{"formula": "Mg5Ru4In", "sg": "P4/mmm", "xc": "PET-OMat-S (machine-learned potential)", "compression modulus [GPa]": 71}
{"formula": "rock-salt SrTe", "sg": "Fm-3m", "measured": "bulk modulus 39.5 GPa (powder)", "xc": "PBE+D3", "compression modulus [GPa]": 36}